According to r2SCAN+rVV10 shifted to the HSE06 gap, YScTe3 (space group P2_1/m, no. 11) has a n_∞ of 3.04, an electronic contribution to the dielectric constant of 9.22, a real part of the complex refractive index at 589 nm of 3.48, a birefringence Δn at long wavelengths of 0.131, a birefringence value (Δn) at λ = 589 nm of 0.039 and an E_onset (direct absorption, α = 1/μm) of 1.60 eV. At the PBEsol-1/2 level, AgP15 (space group P-1, no. 2) shows an offset of the smallest direct gap above the band gap calculated with PBEsol-1/2 of 0.16 eV. At the DFT-r2SCAN level, LaZn5 (space group Cmmm, no. 65) shows a ΔE_f of -0.10 eV atom⁻¹. In experiments on LaZn5 (P6/mmm), the formation enthalpy is -188.4 kJ/mol (powder, 298 K, solution calorimetry in liquid tin). At the r2SCAN+U+rVV10 level, Mg3MnBr8 (space group R-3m, no. 166) shows a theoretical smallest direct gap of 4.11 eV. According to r2SCAN shifted to the HSE06 gap, KNa4GaO4 (space group Pbca, no. 61) has a n_∞ of 1.64, an electronic contribution to the dielectric constant of 2.68, a real part of the complex refractive index at 589 nm of 1.67, a birefringence Δn at long wavelengths of 0.017, a birefringence value (Δn) at λ = 589 nm of 0.020 and a V_d of 26. According to HSEsol, the (010) face of Ge2Si5C (space group Cm, no. 8) (film thickness 7.3 Å) has a surface electron affinity χ of 4.26 eV. According to DFT-r2SCAN, K2ZrRe2N6 (space group C2/m, no. 12) has an atomic volume of 17.5 Å³ per atom. According to r2SCAN+U+rVV10, CsPbMnCl6 (space group P1, no. 1) has an electron effective mass along the b axis of 1.1 m0, a m_e* at 4° from a of 7.3 m0 and a m_e* (4° from c*) of 19 m0. At the PET-MAD-S 1.6 (machine-learned potential) level, CaMgC3 (space group Pmn21) shows a ΔE_f of -0.13 eV atom⁻¹. At the r2SCAN+rVV10 level, RbDyCdBr6 (space group P-31c, no. 163) (remark: 4f levels left out) shows an energy above the convex hull of 31 meV atom⁻¹ and a crystal density of 4.28 g/cm3. According to r2SCAN+rVV10, silver indium telluride (AgInTe2) (space group I-42d, no. 122) has an area fraction of {001} facets in the Wulff shape of 0.0 %. According to DFT-r2SCAN, a neutral Al vacancy in rhombohedral LAO (aluminum-rich environment) has a formation energy before relaxation of 14.35 eV and a Δμ_tot of 1 μ_B. According to DFT-r2SCAN, Ir2PtGe4 (space group C2/m, no. 12) has a 5d-projected local density of states at the Fermi level per eV per iridium atom of 0.27, a 5d-projected local density of states at the Fermi level per eV per platinum atom of 0.12, a 4s-projected local density of states at the Fermi level per eV per germanium atom of 0.028 and a 4p-projected local density of states at the Fermi level per eV per germanium atom of 0.23. According to DFT-HSE06, MgCd3S4 (space group P-43m, no. 215) has a theoretical smallest direct gap of 2.65 eV, a bandgap calculated with spin–orbit coupling (SOC) of 2.63 eV, a crystal density of 4.11 g/cm3 and an energy relative to the most stable decomposition products of 9 meV atom⁻¹. According to DFT-r2SCAN, InGaWO6 (space group P-31c, no. 163) (calculated at 300 K) has a median MFP of heat-carrying phonons of 58 nm, a median v_g (heat carriers) of 3.0 km/s and a thermal-conductivity-weighted median phonon lifetime of 13 ps. At the DFT-r2SCAN level, MnRh5B2 (space group Immm) shows a net magnetic moment μ of 0.00 μB per atom.